Calculated properties

1. CaMg$_{30}$VO$_{32}$ (P4/mmm), at 300 K: r2SCAN+U frequency below which heat is carried in 100 nm grains (50%) 170 cm-1, frequency below which heat is carried in 100 nm grains (90%) 342 cm-1
2. Sr$_{2}$Bi$_{4}$Ti$_{5}$O$_{18}$ (P1): r2SCAN shifted to the HSE06 gap+SOC refractive index at 589 nm (at 25° from c) 2.36, refractive index at 589 nm (at 15° from b) 2.38, refractive index at 589 nm (at 13° from a) 2.43
3. Ga2GeBr8 (C2/m): HSE06 calculated band gap 3.50 eV
4. clinobarylite (BaBe$_{2}$Si$_{2}$O$_{7}$), Al$_\text{Si}$ defect: r2SCAN with HSE06 band edges zero phonon line (electron capture at charge 0) 6.08 eV, mean phonon energy (electron capture at charge 0) 75 meV, emission peak if radiative (electron capture at charge 0) 4.78 eV
5. Y4Sb3P (Cmmm): r2SCAN+rVV10 elastic constant (C11) 129 GPa, elastic constant (C12) 21.2 GPa, elastic constant (C13) 63.4 GPa, elastic constant (C22) 172 GPa, elastic constant (C23) 22.0 GPa, elastic constant (C33) 125 GPa
6. Hf2Rh2Au (P4/mbm): HSE06 (remark: doubtful) density of states within about 0.2 eV of the Fermi level 0.610 states/eV per atom
7. MgCd$_{7}$Te$_{16}$ (P$\bar{4}$): AMSET without the carriers' screening of phonons (r2SCAN's bands fitted to HSE06's, with spin-orbit coupling) mobility of electrons at 900 K by AMSET 17 cm²/(V s), peak power factor with electrons at 900 K by AMSET 15.0 μW/(cm K²), Seebeck coefficient with 10¹⁹ electrons per cm³ at 900 K by AMSET -444 μV/K, peak figure of merit with electrons at 900 K for an assumed lattice 0.84, mobility of electrons at 900 K by AMSET along the second-best axis 13 cm²/(V s), rate at which polar phonons scatter electrons in the pure crystal at 900 K 129.9 per ps
8. BaAl2O4 (P63/mcm): r2SCAN formation energy -3.32 eV per atom; vs measured: BaAl2O4 (P63): formation enthalpy -3.441 eV/atom (298 K, Kubaschewski's thermochemical tables)
9. Ca$_{2}$Pt$_{2}$Pd$_{2}$P$_{3}$ (I$\bar{4}$m2), Vac$_\text{P}$[0] defect (5-fold site), 36-atom cell, from the pure elements: PBEsol (remark: doubtful: it relaxed to a cell whose proportions differ from the given one's by over 8%) formation energy 2.78 eV
10. WMn$_{2}$AlB$_{4}$ (Pmmm): MACE-MPA-0 (machine-learned potential) formation energy -0.39 eV per atom
11. VMnRuGa (P4mm): r2SCAN+SOC spin magnetisation 0.44 T
12. TiTa$_{2}$B$_{4}$ (Immm): r2SCAN volume 10.1 Å³ per atom
13. cementite-type Co$_{3}$C: r2SCAN nearest neighbours (Co–C) 1.92 Å
14. YbLi₃Sb₂ (P3̄m1): r2SCAN nearest neighbours (Li–Sb) 2.73 Å, nearest neighbours (Li–Li) 2.86 Å, nearest neighbours (Yb–Sb) 3.17 Å
15. V-phase Mg$_{2}$Cu$_{6}$Al$_{5}$: r2SCAN states at the Fermi level per eV per atom of its element (Cu 3d) 0.064, states at the Fermi level per eV per atom of its element (Al 3p) 0.29
16. Mg$_{3}$P$_{2}$ (Ia$\bar{3}$), Al$_\text{Mg}$ defect: r2SCAN with HSE06 band edges transition level above valence band (+1/0) 2.20 eV, transition level below conduction band (+1/0) 0.04 eV
17. Cs2ZnOs(CN)6 (Fm-3m): r2SCAN (remark: has imaginary modes) electronic permittivity 3.02, refractive index 1.74, birefringence 0.000, reflectance below the gap 0.072, electronic polarisability 28.7 Å³ per formula unit, highest polar longitudinal frequency 2148 cm-1
18. SrAsP$_{2}$ (C2/m): r2SCAN electrons per atom (filled shells, As 4s) 1.7, band centre from the Fermi level (filled shells, As 4s) -11.83 eV, electrons per atom (filled shells, As 4p) 3.3, band centre from the Fermi level (filled shells, As 4p) -4.62 eV, electrons per atom (filled shells, P 3p) 3.9, band centre from the Fermi level (filled shells, P 3p) -3.62 eV
19. ZnTi$_{4}$N$_{3}$ (P6$_{3}$/mmc): r2SCAN+DMFT at 600 K with no U on the anions weight of the conductivity under 0.5 eV by DMFT, as a share of the bands' 96 %, daylight transmittance of a metal's 10 nm film by DMFT 30 %, solar absorptance of a flat surface by DMFT 40.1 %, absorption coefficient at 5000 nm by DMFT 28.3 per μm, reflectance at 5000 nm by DMFT 85 %, paramagnet's gap in DMFT's optics 0.0 eV
20. MgBeSn2As4 (magnesium beryllium tin arsenide) (I-4, tetragonal), Sm atom occupying a Mg lattice site, at the chemical potential limit most favorable to the defect: r2SCAN+rVV10 with HSE06 band edges formation energy with Fermi level at valence band top (charge +1) 1.58 eV, formation energy with Fermi level at valence band top (charge 0) 2.83 eV, formation energy with Fermi level at valence band top (charge -1) 4.42 eV
21. Rb2Ge2S5 (C2/c): r2SCAN+rVV10 bulk modulus 17 GPa
22. BaCa$_{2}$Ti$_{2}$H$_{14}$ (I4/mmm): r2SCAN shear modulus 40.7 GPa, Young's modulus 99.3 GPa, Poisson ratio 0.22, density 2.96 g/cm³, hydrostatic bulk modulus 58.3 GPa, universal anisotropy index 0.11
23. KMnRhCl$_{6}$ (P312): r2SCAN+U+rVV10 shifted to the HSE06 gap onset of direct absorption at 1 per μm 3.38 eV, calculated onset above band gap 0.19 eV, onset of direct absorption at 10 per μm 3.60 eV, direct absorption at 589 nm 0.00 per μm, efficiency of an ideal solar cell 0.5 μm thick by direct absorption 1.9 %
24. Mn$_{2}$O(PO$_{4}$) (C2/c): r2SCAN+U hole mass (along [10−1]) 5.3 m_e, hole mass (along b) 36 m_e